First-principles data

Zr5Si2Bi (I4/mcm) | r2SCAN meta-GGA | average QTAIM atomic volume of Zr 17.6 Å^3 | average QTAIM atomic volume of Si 22.5 Å^3 | average QTAIM atomic volume of Bi 32.4 Å^3
V6InSb (Pm-3) | DFT (PBEsol) | lowest Γ-point phonon frequency excluding acoustic modes (imaginary reported as negative) 95.48 1/cm
Hg2Cd2ZnTe5 (I-4m2) | r2SCAN meta-GGA | bulk elastic modulus 42 GPa
CaCu(SeO3)2 (C2/c) | r2SCAN meta-GGA | stiffness coefficient c11 69.7 GPa | stiffness coefficient c12 32.1 GPa | stiffness coefficient c13 39.5 GPa | stiffness coefficient c22 126 GPa | stiffness coefficient c23 55.2 GPa | stiffness coefficient c33 107 GPa
Ti5In2C3 (R-3m) | r2SCAN meta-GGA | principal EFG component Vzz at the In site -23.3 ×10²¹ V/m² | EFG asymmetry parameter η at the In site 0.00 | magnitude of e²qQ/h at the In site 435 MHz | In NQR frequency ν_NQR (highest line) 72.6 MHz
CoPd9Cu2 (P4/mmm) | r2SCAN + spin-orbit coupling | Co orbital moment for magnetization along the c axis 0.084 Bohr magnetons | local orbital moment on Co for spin quantisation along the a axis 0.080 Bohr magnetons
ZrCuSiAs-type LaZnAsO (P4/nmm), mercury incorporated on the zinc sublattice, site fraction 1/8 | DFT-LDA (remark: doubtful: it includes the strain energy of another functional's geometry) | substitution energy E_sub 0.82 eV
CsCu2Cl3 (Cmcm) | HSE06 hybrid DFT | calculated minimum direct energy gap 3.70 eV | calculated SOC-corrected band gap 3.68 eV [expt.: CsCu2Cl3 (Cmcm): optical gap 4.33 eV (film, 90 K, optical absorption)]
Hf2CN (R-3m), (10-14) surface | r2SCAN meta-GGA | adsorption energy of the undissociated H2O molecule with the r²SCAN meta-GGA -0.77 eV
Mn4CoGaN2 (P-6m2) | r2SCAN meta-GGA (remark: metallic, and in good metals electrons carry most of the heat) | bulk-to-shear modulus ratio 1.39 | vl 5.49 km/s | transverse elastic wave velocity vt 3.33 km/s | mean sound velocity vm 3.68 km/s | Debye temperature 486 K | theoretical minimum κL 1.3 W/m-K
Ba2YMnTe5 (Cmc21) | r2SCAN+rVV10 | magnitude of the Mn spin magnetic moment with spin-orbit coupling 4.09 Bohr magnetons | net spin moment μS from a spin-orbit calculation 4.08 μB per formula unit
rutile-type iridium oxide (100)/cubic FeCo(110) junction | r2SCAN+rVV10 | work of separation 3.65 J m-2 | minimum atom–atom distance between film and substrate 1.87 Å | Φ(film) − Φ(substrate) 1.29 eV